Calculated properties

cubic Ba₂CuIn (space group #225)
functional: hybrid DFT (HSE06)
calculated electronic band gap: 0.0 eV

hexagonal SnS₂ (space group #187), same cell size and shape as MoS₂
functional: HSE06+D3(BJ)
calculated electronic band gap: 0.0 eV
experiment: unstrained SnS2 (CdI2 type, P-3m1): band gap 2.22 eV (single crystal, 300 K, indirect, allowed transitions, optical absorption)

hexagonal BiTeF (space group #186)
functional: hybrid DFT (HSE06)
calculated electronic band gap: 2.0 eV

ZrTaCN (space group P4/mmm)
functional: DFT (r2SCAN)
calculated electronic band gap: 0.0 eV

hexagonal Y₅Ge₃ (space group #193), under 3 GPa
functional: DFT (r2SCAN)
calculated electronic band gap: 0.0 eV
experiment: Y5Ge3 (P63/mcm) at ambient pressure: band gap 0 eV (metallic, no gap)

trigonal GaB₂NP₂ (space group #156)
functional: hybrid DFT (HSE06)
calculated electronic band gap: 2.0 eV

monoclinic Nd₂MgFeO₆ (space group #14)
functional: hybrid DFT (HSE06)
remark: 4f levels left out
calculated electronic band gap: 2.0 eV

trigonal BeTiN₂ (space group #156)
functional: r2SCANh
calculated electronic band gap: 2.2 eV

trigonal Rb₃ScV₂O₈ (space group #164)
functional: DFT (r2SCAN)
calculated electronic band gap: 3.5 eV

monoclinic ScRuMoO₆ (space group #7)
functional: DFT (r2SCAN)
calculated electronic band gap: 0.1 eV

ThSi2-type YSi₂, +1.5% biaxial strain parallel to (001), zero out-of-plane strain
functional: hybrid DFT (HSE06)
calculated electronic band gap: 0.0 eV
experiment: unstrained YSi2 (phase not stated): band gap 0 eV (metallic, no gap)

Lu2SnAt2 (space group R-3m)
functional: r2SCAN+rVV10
calculated electronic band gap: 0.2 eV

orthorhombic FrSm₂CuS₄ (space group #63)
functional: hybrid DFT (HSE06)
remark: 4f levels left out
calculated electronic band gap: 1.8 eV

monoclinic BaIn₂O₄ (space group #14)
functional: hybrid DFT (HSE06)
calculated electronic band gap: 2.7 eV
experiment: band gap 2.8 eV (monoclinic, powder, diffuse reflectance)

trigonal Li₂Sr₃Zn₂P₄ (space group #164)
functional: hybrid DFT (HSE06)
calculated electronic band gap: 1.2 eV

EuI2·2H2O (space group C2/c)
functional: DFT (r2SCAN)
calculated electronic band gap: 1.5 eV

cubic perovskite BaMoO3 (space group Pm-3m)
functional: HSE12s
calculated electronic band gap: 0.0 eV

monoclinic NaMnICl₂ (space group #11)
functional: hybrid DFT (HSE06)
calculated electronic band gap: 4.4 eV

HfZr2Co2Pd2As4 (space group Pm)
functional: hybrid DFT (HSE06)
calculated electronic band gap: 0.0 eV

rhombohedral YbFe₂O₄ (space group #166)
functional: r2SCAN+D4
calculated electronic band gap: 0.0 eV
experiment: YbFe2O4 (R-3m): optical gap 0.1 eV (approximate, linear extrapolation of absorption edge, epitaxial film on YSZ, optical absorption)

RaSr2Cd6As6 (space group P-31m)
functional: SCAN0
calculated electronic band gap: 1.6 eV

tetragonal Sn₃Ge₂C (space group #119), ε_[001] = -2%, uniaxial
functional: hybrid DFT (HSE06)
calculated electronic band gap: 0.0 eV

monoclinic Ca₂W₃O₈ (space group #8)
functional: GW (G0W0@r2SCAN)
calculated electronic band gap: 2.2 eV

cubic Ag₆MnTaSe₈ (space group #216)
functional: hybrid DFT (HSE06)
calculated electronic band gap: 0.5 eV